First-principles data

Ba3 Rh7 Si2 in R-3m, rhombohedral
functional: DFT (r2SCAN)
(ρλ)_max (worst transport axis): 24.1 ×10⁻¹⁶ Ω m²

Ca1 Ge2 Ni1 in Cmcm, orthorhombic
functional: DFT (r2SCAN)
bulk resistivity at room temperature: 22.0 μΩ-cm

Ag10 O13 Si4 in P-1, triclinic, Al on the Si site, lattice site 2i, frac. coords [0.22, 0.58, 0.75]
functional: r²SCAN with HSE06 band edges
remark: further charges may be stable
ZPL of the conduction-band-to-defect transition (initial charge state 0): 0.94 eV
Franck–Condon relaxation energy on electron trapping by the 0 charge state: 0.54 eV
average vibrational quantum for electron capture by a centre of charge 0: 51 meV
classical activation energy for non-radiative electron capture by a centre of charge 0: 0.07 eV

F6 Hg1 Ni2 in P-31m, trigonal
functional: r²SCAN+U
hull distance: 22 meV per atom
theoretical density: 6.17 g/cc
formation energy with SOC: -2.051 eV atom⁻¹

NpBr3 in Cmcm
functional: r²SCAN+rVV10
elastic stiffness constant C11: 65.9 GPa
elastic stiffness constant C12: 16.4 GPa
elastic stiffness constant C13: 25.6 GPa
elastic stiffness constant C22: 25.3 GPa
elastic stiffness constant C23: 9.5 GPa
elastic stiffness constant C33: 75.7 GPa

La2 Rh2 Sn3 in C2/m, monoclinic
functional: DFT (r2SCAN)
La 5d electron count per atom (filled states): 2.1
occupied La 5d band centre relative to EF: -2.24 eV
La 4f electron count per atom (filled states): 0.2
occupied La 4f band centre relative to EF: -1.69 eV
Rh 4d electron count per atom (filled states): 8.4
occupied Rh 4d band centre relative to EF: -2.40 eV

cubic rubidium magnesium chloride
functional: evGW0
computed energy gap: 8.23 eV

GeO2 in Fdd2
functional: DFT (r2SCAN)
theoretical density: 3.38 g/cc
formation energy ΔEcp relative to the most competing phases: 159 meV per atom
cohesive energy per atom: 4.85 eV atom⁻¹
observed: GeO2 (phase not stated): density = 4.28 g/cm³, cohesive energy = 5.01 eV per atom (heats of formation)

chromous phosphate in P-1, triclinic
functional: hybrid DFT (HSE06)
ε_inf: 3.11
refractive index n: 1.76
birefringence Δn: 0.065
electronic zero-frequency reflectivity R(0): 0.076
electronic dipole polarizability: 15.3 Å³ per formula unit

wurtzstannite copper zinc tin sulfide, T = 300 K
functional: DFT (r2SCAN)
a-axis phonon thermal conductivity κph: 9.5 W/m·K
lattice contribution to the b-axis thermal conductivity: 8.3 W/m·K
phonon thermal conductivity parallel to c: 9.2 W/m·K
observed: Cu2ZnSnS4 (I-4): thermal conductivity = 5.1 W/(m K) (single crystal, 295 K, 3-omega method)

Br8 Co2 Rb1 Sc1 in C2/m, monoclinic
functional: hybrid DFT (HSE06)
computed minimum vertical gap between the valence and conduction bands: 3.63 eV

Ag1 As1 O4 Sr1 in Cmcm, orthorhombic
functional: DFT-PBEsol
lowest Γ-point phonon frequency excluding acoustic modes (imaginary reported as negative): 34.72 cm-1
mean high-frequency relative permittivity: 3.825
n_avg (long-wavelength limit, mean over directions): 1.956

Nb4Ta3Mo2 in P-3m1, at 6 GPa
functional: hybrid DFT (HSE06)
remark: doubtful
density of electronic states g(E) within roughly 0.2 eV on either side of the Fermi level: 0.812 states/eV per atom

Cl1 I2 K3 in P-3m1, trigonal
functional: DFT-PBEsol
lowest Γ-point phonon frequency excluding acoustic modes (imaginary reported as negative): 44.79 cm-1
mean high-frequency relative permittivity: 2.809
n_avg (long-wavelength limit, mean over directions): 1.676
refractive index difference ne − no: -0.013

In1 Sr2 Zn1 in P4/mmm, tetragonal
functional: DFT (r2SCAN)
ε2^inter(3 eV): 4.2
ε2^inter(5 eV): 4.6

SrMn3(P2O7)2 in P21/c
functional: r²SCAN+U and HSE06
largest ωLO among the polar modes: 1230 cm-1

Ca2Ni2Ir in C2/c
functional: DFT (r2SCAN)
free-carrier plasma frequency: 2.59 eV
rms band velocity at the Fermi level: 2.83 ×10⁵ m/s
ρλ: 22.7 ×10⁻¹⁶ Ω m²
ωp,min: 2.18 eV
Drude plasma energy (maximum over directions): 3.13 eV
ρ × λ (best axis): 16.7 ×10⁻¹⁶ Ω m²

Bi14 O24 W1 in P1, triclinic
functional: DFT (r2SCAN)
hull distance: 5 meV per atom
cohesive energy per atom: 4.18 eV atom⁻¹
theoretical density: 8.70 g/cc
formation energy with SOC: -1.248 eV atom⁻¹

As4 B5 Ga3 N4 in Cm, monoclinic, neutral As-on-B antisite defect (site 1 of 5), 32 atoms/cell
functional: rev-vdW-DF2
density of electronic states g(E) within roughly 0.4 eV on either side of the Fermi level: 0.092 states/eV per atom

Co1 Mn1 in Pm-3m, cubic
functional: r²SCAN+SOC
magnetization M: 2.04 μ_B/atom

Ca1 Mg5 Y4 in P4/mmm, tetragonal
functional: DFT (r2SCAN)
relative change in magnetic moment per unit volumetric strain, (dM/M)/(dV/V): 0.48
bulk modulus: 39.6 GPa

Ni3 Pd1 Si4 in P2₁/m, monoclinic, T = 600 K
functional: DFT (r2SCAN)
remark: metallic, and in good metals electrons carry most of the heat; by r2SCAN, their part is 52 W/(m K) at 300 K; the lattice part leaves out scattering by electrons, so may be too high
phononic part of the thermal conductivity: 3.1 W/m·K
kL (no isotope scattering): 3.1 W/m·K
lattice thermal conductivity at a grain size of 100 nm: 2.4 W/m·K
thermal diffusivity due to phonons: 0.97 mm²/s
isochoric volumetric heat capacity: 3.17 MJ/(m³ K)
heat-capacity-weighted anharmonic phonon linewidth as a percentage of frequency: 3.1

Sr3LaMn4O12 in P-42m
functional: r²SCAN+U
magnetization M: 0.65 μ_B/atom

Fe2 Ni1 V1 in P4/mmm, tetragonal
functional: DFT (r2SCAN)
electric field gradient Vzz at Ni: -0.74 ×10²¹ V/m²
ηQ(Ni): 0.00
size of the Ni NMR quadrupolar coupling CQ: 2.89 MHz
position of the highest-frequency peak in the nickel NQR spectrum: 1.44 MHz

Mn2 Ni7 Pt2 in C2/m, monoclinic
functional: PBEsol+DMFT
long-time d-shell moment in the paramagnet (maximum over sites): 3.397 Bohr magnetons
largest instantaneous d-shell magnetic moment: 3.590 Bohr magnetons

telluronevskite (Bi₃TeSe₂) in P-3m1, trigonal
functional: r²SCAN+rVV10
lightness (L*): 80
colour parameter a*: -2
CIELAB b* (+ yellow, − blue): -5
CIELAB chroma C*: 6

Pt1 Ru1 Ta2 in C2/m, monoclinic
functional: DFT (r2SCAN)
lightness (L*): 80
colour parameter a*: -1
CIELAB b* (+ yellow, − blue): 4
CIELAB chroma C*: 4

Gd2 Ir1 O6 (001) in P2₁2₁2₁, orthorhombic, top layer O, then O, O and Ir
functional: DFT (r2SCAN)
γ_surf: 1.32 J/m2

AlAs0.9375P0.0625/In0.4375Al0.5625P on AlAs0.9375P0.0625(001)
functional: HSE06 + SOC
valence band offset ΔEv (positive if lower in the second layer): 0.220 eV
computed bandgap of the first layer: 1.988 eV

Ag3 P6 Si3 Sn2 in I-43m, cubic
functional: r²SCAN + SOC
remark: The undoped crystal's own electrons and holes change the coefficient by 10 μV/K or more up to 10¹⁸ per cm³ at 300 K, up to 10¹⁹ at 600 K and up to 10²⁰ at 900 K, and the second set's often at heavier doping and lower temperature too. Those values, of which some even have their sign reversed, hang on the gap, and on giving electrons and holes the same relaxation time. r2SCAN usually makes a gap too narrow. HSE06 gives these bands a gap of 0.49 eV
S (undoped, 300 K): -185 μV/K
S (undoped, 600 K): -42 μV/K
S (undoped, 900 K): -8 μV/K

Zr6Rh7Ga16 in Fm-3m
functional: DFT (r2SCAN)
theoretical density: 8.50 g/cc

Au1 O6 Sm3 in P-1, triclinic, p-type carriers
functional: hybrid DFT (HSE06)
thermoelectric power (TEP) at 900 K with doping of 1e+18 per cubic centimetre: 811 μV/K
thermoelectric power (TEP) at 900 K with doping of 1e+19 per cubic centimetre: 613 μV/K
thermoelectric power (TEP) at 900 K with doping of 1e+20 per cubic centimetre: 415 μV/K
thermoelectric power (TEP) at 900 K with doping of 1e+21 per cubic centimetre: 224 μV/K